Computed values

formula & space group & case & method & remark & result & measured \\
\hline
Sr-Pt-Al compound Sr₂Pt₂Al & Immm, orthorhombic & - & PBEsol & - & ΔEf -0.8 eV/atom & - \\
AlB2-type niobium diboride & P6/mmm, hexagonal & - & LAK & - & ΔEf -0.8 eV/atom & formation enthalpy = -198 kJ/mol (298 K, calorimetry) \\
sodium cadmium bromide (Na₂Cd₃Br₈) & C2/m, monoclinic & - & r²SCAN+rVV10 & - & mean on-site force constant Φii of Na 32 N/m; mean on-site force constant Φii of Cd 75 N/m; mean on-site force constant Φii of Br 55 N/m & - \\
amorphous 89.5SiO₂·6.6Al₂O₃·3.9B₂O₃ & - & - & r²SCAN+rVV10 & a learned potential made the glass; the cells have voids & vibrational specific heat (harmonic, T = 100 K) 0.267 J/(g K); vibrational specific heat (harmonic, T = 150 K) 0.419 J/(g K); vibrational specific heat (harmonic, T = 200 K) 0.547 J/(g K); vibrational specific heat (harmonic, T = 250 K) 0.656 J/(g K); vibrational specific heat (harmonic, T = 300 K) 0.747 J/(g K); vibrational specific heat (harmonic, T = 400 K) 0.888 J/(g K) & - \\
BaNb(PO₄)₂ & C2/m, monoclinic & - & r2SCAN & - & single-crystal elastic constant C46 -11.8 GPa & - \\
Mn-Fe compound Mn₃Fe & Immm, orthorhombic & double counting: fixed, bands: pbesol, kelvin: 600 & PBEsol+DMFT at 600 K with a fixed double counting, paramagnetic & - & DMFT-calculated electronic gap of the paramagnet 0.0 eV; DMFT local moment m_loc on long timescales 2.69 μ_B; maximum instantaneous local moment along a single axis (DMFT) 3.14 μ_B & - \\
lithium yttrium plutonium telluride (Li₂YPuTe₄) & P2/m, monoclinic & - & r²SCAN+rVV10 shifted to the HSE06 gap & - & static refractive index n(0) 2.76; optical permittivity ε_opt 7.61; optical constant n at 589 nm 3.07; long-wavelength Δn 0.173; optical anisotropy Δn (589 nm) 0.367; photon energy hν at the 1 per micron onset of direct absorption 1.63 eV & - \\
ordered In₀.₅Al₀.₅P & P4̄m2, tetragonal & point defect V_In & r²SCAN with HSE06 band edges & - & zero-phonon line energy E_ZPL for capture of an electron by the defect with charge -1 1.24 eV; Franck–Condon shift for electron capture at charge -1 0.27 eV; average phonon energy for electron capture in charge state -1 29 meV; lower limit of the Huang-Rhys parameter for electron capture at q = -1 9.3; configuration-coordinate crossing-point barrier for electron capture by the -1 charge state 0.87 eV; Eem (radiative e⁻ capture, initial charge -1) 0.97 eV & - \\
HgCd₂S₂Se & R3m, rhombohedral & - & HSE06 & - & mass density 5.873 g/cm^3; average nearest-neighbour interatomic distance 2.574 Å; a-axis lattice constant 4.234 Å; unit cell dimension c 31.07 Å; ⟨d⟩ from the Cd site to its 4 NNs 2.579 Å & - \\
Ca2InAlS5 & Cmc21 & - & HSE06 & - & calculated minimum direct energy gap 3.12 eV; calculated Eg^SOC 3.05 eV & - \\
Y-Sc-Ni-Al compound YScNi₂Al & Imm2, orthorhombic & - & r2SCAN & - & Vzz(Ni) 4.95 ×10²¹ V/m²; EFG asymmetry parameter η at the Ni site 0.04; abs(CQ) for Ni 19.4 MHz; highest Ni NQR frequency 9.70 MHz; Vzz(Al) 2.36 ×10²¹ V/m²; EFG asymmetry parameter η at the Al site 0.58 & - \\
barium magnesium tin oxide (BaMg₂Sn₂O₇) & I4/mmm, tetragonal & - & r2SCAN & - & εs 15 & - \\
iron aluminum germanide (Fe₂AlGe) & P4/mmm, tetragonal & - & r2SCAN & - & pressure coefficient dω/dp of the highest optical phonon 5.6 cm-1/GPa; Grüneisen parameter γi of the highest-wavenumber mode 1.75; minimum mode Grüneisen parameter γ_min (ω ≥ 50 cm-1) 1.1; bulk modulus 109 GPa & - \\
Zr-Ir-Cu compound Zr₆Ir₅Cu & Immm, orthorhombic & - & r2SCAN & - & ε2 at 3 eV excluding the intraband (Drude) term 12; ε2 at 5 eV excluding the intraband (Drude) term 14 & - \\
amorphous Sc2O3 & - & - & r²SCAN+rVV10 & a learned potential made the glass & ρ 3.79 g/cm^3 & - \\
InGa2AsSb2 & Cm & - & HSE06 & - & calculated minimum direct band gap 0.310 eV & - \\